r2SCAN+rVV10 predicts that Cs2LiRhCl6 (P-3m1, No. 164) has a ρ of 3.75 g/cm3, a decomposition energy (negative if stable) of -32 meV/atom and a cohesion energy of 3.51 eV per atom.
PBEsol gives WSiC2 (P-4m2) a N(E) within ~0.2 eV of E_F of 0.669 states/eV per atom, a ⟨v_F⟩ of 4.112 10⁵ m/s, a G_H of 73.13 GPa, a Young's modulus (Voigt–Reuss–Hill average) of 197.7 GPa, an elastic stiffness coefficient c11 of 350.0 GPa and an elastic stiffness coefficient c12 of 118.5 GPa.
r2SCAN predicts that AgEuSeF (P4/nmm, No. 129) has a site magnetic moment (max.) of 6.73 Bohr magnetons, a saturation magnetization of 1.03 T, a magnitude of the spin polarization at the Fermi level of 91 % and an E(lowest non-FM order) − E(FM) of 2 meV per magnetic atom.
SevenNet-0 (machine-learned potential) predicts that antifluorite dilithium selenide (+1.5% biaxial strain in the (001) plane) has a V/N of 19 Å³/atom. In experiments on unstrained Li2Se (Fm-3m), the volume is 18.05 Å³/atom (diffraction).
r2SCAN predicts that K3VO4 (tripotassium orthovanadate) (I-42m, No. 121) has a calculated minimum direct energy gap of 4.20 eV.
rVV10 gives a freestanding sheet of SnPb3O4 (I4mm, No. 107) (1 layer) an energy of cleavage of 0.5 J m⁻².
revTPSS predicts that MgZnSe2 (P3m1) has an E_f of -1.0 eV per atom.
PBEsol predicts that HfTa2C3 (I4/mmm) (remark: without LO-TO splitting) has a highest phonon wavenumber at q = 0 (without LO–TO splitting) of 653 cm⁻¹.
PBEsol gives NaAg2 (Fd-3m, No. 227) a N(E) within ~0.2 eV of E_F of 0.276 states/eV per atom, a G_H of 28.16 GPa, a Young's modulus (Voigt–Reuss–Hill average) of 72.78 GPa, an elastic stiffness coefficient c11 of 86.02 GPa, an elastic stiffness coefficient c12 of 44.53 GPa and an elastic stiffness coefficient c44 of 34.56 GPa.
r2SCAN predicts that Cu4MnS4 (I-42m) has a ρ of 4.80 g/cm3, a decomposition energy (negative if stable) of 16 meV/atom, a cohesion energy of 3.85 eV per atom and a density of states at the Fermi level of 0.37 per eV per atom.
r2SCAN+rVV10 gives Cs3AgAuI5 (Pnma, No. 62) a calculated bandgap of 2.9 eV.
diffusion Monte Carlo on cohesion (with LDA's fixed nodes, against r2SCAN+rVV10) predicts that SrI2 (strontium diiodide) (Pnma, No. 62) has a cohesive energy correction ΔE_coh from diffusion quantum Monte Carlo of -0.07 eV per atom.
rev-vdW-DF2 predicts that Ga2AsSeBr (Pmn2_1, No. 31) has a V/N of 26 Å³/atom.
r2SCAN gives C40 tantalum disilicide (remark: doubtful: it includes the strain energy of another functional's geometry) an E_f of -0.4 eV per atom. In the lab, it shows a formation enthalpy of -119.3 kJ/mol (298 K).
r2SCAN predicts that scheelite-type praseodymium orthoarsenate has an E_f of -2.6 eV per atom.
an estimate of the light of Eu²⁺ (r2SCAN+U ΔSCF, scaled to measurement, and a learned potential's force constants for a structure that it relaxed and DFT didn't) predicts that beta-potassium silyl (Pnma, No. 62) has an estimated energy of the Eu(II) 5d → 4f emission transition of 2.22 eV.